Computed values

We ran HSEsol on hcp ruthenium (P63/mmc) and found that its density of states within about 0.4 eV of the Fermi energy is 0.605 states/eV per atom.

We ran LDA on monoclinic Au8CaPd4 (C2/m) and found that its density of states within about 0.4 eV of the Fermi energy is 0.401 states/eV per atom.

When YCuO3 (R-3c) is calculated with LDA (VWN), the density of states within about 0.4 eV of the Fermi energy is 0.276 states/eV per atom.

We ran r²SCAN on monoclinic Nb2SSe (Cm) (+2% biaxial strain in the (001) plane, other dimensions held) and found that its density of states within about 0.4 eV of the Fermi energy is 0.649 states/eV per atom, its E(ε) − E(0) is 15.33 meV atom⁻¹ and its mean in-plane stress (negative in compression) is 7.323 GPa.

In the lab, unstrained Pd2Si2U (I4/mmm) shows an ordered moment of 1.96 μB (powder, for U, 4.2 K, neutron diffraction). When tetragonal Pd2Si2U (I4/mmm) (+2.4% biaxial strain in the (001) plane) is calculated with MS1, the density of states within about 0.4 eV of the Fermi energy is 1.496 states/eV per atom, the highest spin moment of any atom is 2.127 μ_B, the E(ε) − E(0) is 11.16 meV atom⁻¹ and the mean in-plane stress (negative in compression) is 3.750 GPa.

When cubic AsCu3S4 (P-43m) is calculated with SCAN+rVV10, the density of states within about 0.4 eV of the Fermi energy is 0.363 states/eV per atom.

When TiIr3O8 (R-3) is calculated with r²SCAN, the density of states within about 0.4 eV of the Fermi energy is 0.451 states/eV per atom.

We ran HSE06 on tetragonal AgCl6CuTl2 (I4/mmm) and found that its density of states within about 0.4 eV of the Fermi energy is 0.201 states/eV per atom.